CaNi2O4 (space group P2/c) by HSE06 => high-frequency dielectric constant ε_∞ 5.24, refractive index (RI) 2.29, double refraction 0.584, optical reflectivity at photon energies below E_g 0.154, electronic polarizability 10.9 Å³ per formula unit
Y3AlO6 (space group R-3) by r²SCAN => high-frequency dielectric constant ε_∞ 3.67, ε_ion 8.47, refractive index (RI) 1.92, double refraction 0.013, optical reflectivity at photon energies below E_g 0.099, electronic polarizability 14.7 Å³ per formula unit
CuMg6ZnO8 (space group P4/mmm) by HSE06 => high-frequency dielectric constant ε_∞ 3.59, refractive index (RI) 1.89, double refraction 0.052, optical reflectivity at photon energies below E_g 0.095, electronic polarizability 16.5 Å³ per formula unit
Al4SbAs3 (space group P-43m) by HSE06 => high-frequency dielectric constant ε_∞ 8.71, refractive index (RI) 2.95, double refraction 0.000, optical reflectivity at photon energies below E_g 0.244, electronic polarizability 33.4 Å³ per formula unit
CuCd2InS4 (space group I-42m) by r²SCAN => high-frequency dielectric constant ε_∞ 7.19, ε_ion 3.31, refractive index (RI) 2.68, double refraction 0.048, optical reflectivity at photon energies below E_g 0.209, electronic polarizability 29.9 Å³ per formula unit
TlTmSe2 (space group R-3m) by r²SCAN and r²SCAN+rVV10 => high-frequency dielectric constant ε_∞ 7.44, ε_ion 13.6, refractive index (RI) 2.73, double refraction 0.155, optical reflectivity at photon energies below E_g 0.215, electronic polarizability 18.0 Å³ per formula unit
TlSbP2S6 (space group P2_1) by HSE06 => high-frequency dielectric constant ε_∞ 6.30, refractive index (RI) 2.51, double refraction 0.198, optical reflectivity at photon energies below E_g 0.185, electronic polarizability 37.0 Å³ per formula unit
NdScO3 (space group Pnma) by HSE06 => high-frequency dielectric constant ε_∞ 4.24, refractive index (RI) 2.06, double refraction 0.047, optical reflectivity at photon energies below E_g 0.120, electronic polarizability 8.04 Å³ per formula unit; vs measured: NdScO3 (Pnma): refractive index 2.15 (film, ellipsometry at 400 nm)
BaAgScSe2S (space group Cmcm) by HSE06 => high-frequency dielectric constant ε_∞ 6.71, refractive index (RI) 2.59, double refraction 0.174, optical reflectivity at photon energies below E_g 0.196, electronic polarizability 23.0 Å³ per formula unit
Ca3Fe2O5Cl2 (space group I4/mmm) by HSE06 => high-frequency dielectric constant ε_∞ 4.15, refractive index (RI) 2.04, double refraction 0.092, optical reflectivity at photon energies below E_g 0.117, electronic polarizability 20.8 Å³ per formula unit
BaZn3(CO3)4 (space group R32) by HSE06 => high-frequency dielectric constant ε_∞ 2.93, refractive index (RI) 1.71, double refraction 0.177, optical reflectivity at photon energies below E_g 0.069, electronic polarizability 20.6 Å³ per formula unit
YScO2S (space group P4mm) by HSE06 => high-frequency dielectric constant ε_∞ 4.32, refractive index (RI) 2.08, double refraction 0.028, optical reflectivity at photon energies below E_g 0.123, electronic polarizability 10.7 Å³ per formula unit